CsK4AgP2 [P63/mmc] was studied in r2SCAN+rVV10, where its atomic volume equals 33.5 A^3/atom.
tetragonal ordered Ta$_{0.5}$Nb$_{0.5}$W$_{0.5}$Mo$_{0.5}$ [P4mm] was studied in DFT-PBEsol, where its atomic volume equals 16.4 A^3/atom.
Within DFT (r2SCAN), cubic Sr$_2$AuP [Fm$\bar{3}$m] is found to have an atomic volume of 26.5 A^3/atom.
Within DFT-PBEsol, hexagonal SrPdCu$_4$ [P$\bar{6}$m2] (+0.75% (0001) biaxial strain) is found to have an atomic volume of 15.9 A^3/atom.
Within DFT (r2SCAN), tetragonal BaAuIn$_5$ [P4/mmm] is found to have an atomic volume of 27.5 A^3/atom.
monoclinic ordered Hf$_{0.75}$Ti$_{0.25}$RhSi [Pm] was studied in DFT-PBEsol, where its atomic volume equals 15.1 A^3/atom.
dysprosium platinum germanide (DyPt2Ge2) [P4/nmm] was studied in DFT (r2SCAN), where its atomic volume equals 18.4 A^3/atom.
tetragonal HgZn$_2$Be$_7$Te$_{10}$ [P$\bar{4}$m2] was studied in r2SCAN+rVV10, where its atomic volume equals 24.7 A^3/atom.
Within DFT-PBEsol, rhombohedral ordered Zn$_{0.5}$Cd$_{0.5}$CN$_2$ [R$\bar{3}$m] (1:1 superlattice) is found to have an atomic volume of 11.8 A^3/atom.
Within DFT (r2SCAN), orthorhombic Y$_{11}$Co$_4$Ga$_9$ [Cmmm] is found to have an atomic volume of 21.0 A^3/atom.
Within DFT (r2SCAN), tetragonal BaPdZnSn$_2$ [I$\bar{4}$m2] is found to have an atomic volume of 25.3 A^3/atom.
Within r2SCAN+U, ZnMnO(AsO4) [Pnma] is found to have an atomic volume of 12.7 A^3/atom.
Within DFT (r2SCAN), triclinic ordered In$_{0.5}$Ga$_{0.5}$BAs$_2$ [P1] (-0.75% (001) biaxial strain) is found to have an atomic volume of 19.0 A^3/atom.
Within DFT-PBEsol, orthorhombic Lu$_3$AlO$_6$ [Cmc2$_1$] is found to have an atomic volume of 12.2 A^3/atom.
rhombohedral BaPdInGa [R3m] was studied in DFT (r2SCAN), where its atomic volume equals 27.0 A^3/atom.
NaY2OF5 [I-4m2] was studied in DFT (r2SCAN), where its atomic volume equals 13.1 A^3/atom.
tetragonal YZr$_2$NbO$_8$ [I$\bar{4}$] was studied in SevenNet-0+D3(BJ) (machine-learned potential), where its atomic volume equals 11.9 A^3/atom.
A15 Nb3Al [Pm-3n] was studied in DFT (LDA), where its atomic volume equals 16.7 A^3/atom.
Experiment gives SmGaSb2 (C2221) a volume of 25.77 Å³/atom (295 K, diffraction). Within r2SCAN+rVV10, orthorhombic SmGaSb$_2$ [C222$_1$] is found to have an atomic volume of 25.8 A^3/atom.
MgAg2SnS4 [P-42m] was studied in AM05, where its atomic volume equals 23.8 A^3/atom.
rhombohedral La$_2$OSeF$_2$ [R$\bar{3}$m] was studied in SevenNet-0 (machine-learned potential), where its atomic volume equals 18.8 A^3/atom.
Within r2SCAN+rVV10, tetragonal Hg$_2$PoSe [I$\bar{4}$2d] is found to have an atomic volume of 33.2 A^3/atom.
Within r2SCAN+U, V(SO4)2 [P1] is found to have an atomic volume of 13.0 A^3/atom.
Within DFT-PBEsol, trigonal W$_2$MoSiC$_4$ [P3m1] is found to have an atomic volume of 11.9 A^3/atom.
Mg2Ni3O8 [C2/m] (no spin) was studied in r2SCAN+U, where its atomic volume equals 10.2 A^3/atom.
In experiments on unstrained YAlO3 (P63/mmc), the volume is 12.34 Å³/atom (diffraction). trigonal YAlO$_3$ [P3m1] (-1% (0001) biaxial strain) was studied in DFT-PBEsol, where its atomic volume equals 11.8 A^3/atom.
Measurements on Ba3P4 (Fdd2) find a volume of 29.74 Å³/atom (diffraction). orthorhombic Ba$_3$P$_4$ [Fdd2] was studied in r2SCAN+rVV10, where its atomic volume equals 29.8 A^3/atom.
CsKH2I4 [I422] (at 0.5 GPa) was studied in DFT-PBEsol, where its atomic volume equals 35.9 A^3/atom.
Within DFT (r2SCAN), monoclinic Li$_2$Ta$_3$N$_5$ [C2/m] is found to have an atomic volume of 9.9 A^3/atom.
In the lab, MnAs (Pnma) shows a volume of 16.73 Å³/atom (diffraction). Within DFT (r2SCAN), alpha-MnAs [P6$_3$/mmc] is found to have an atomic volume of 17.4 A^3/atom.
Within DFT (r2SCAN), triclinic Sr$_6$CaHf(BO$_4$)(BO$_3$)$_5$ [P1] (without spin polarization) is found to have an atomic volume of 12.7 A^3/atom.
Within EAM (force field), trigonal PtCu$_2$ [P$\bar{3}$m1] is found to have an atomic volume of 12.4 A^3/atom.